We ran BLYP on Ni2In3 (P-3m1) and found that its N(E) within ~0.4 eV of EF is 0.343 states/eV per atom.
We ran MACE-MPA-0 (machine-learned potential) on rutile SnO2 (P4_2/mnm) (+3% biaxial strain in the (100) plane) and found that its cell volume per atom is 12.8 Å³/atom. In the lab, unstrained SnO2 (P42/mnm) shows a volume of 11.92 Å³/atom (diffraction).
We ran DFT-r2SCAN on Hf4C2SbAs (P-6m2) and found that its formation energy per atom is -0.96 eV atom⁻¹.
We ran DFT-r2SCAN on Mg4TiSiO8 (F-43m) (remark: doubtful) and found that its electron band mass is 3.91 m0.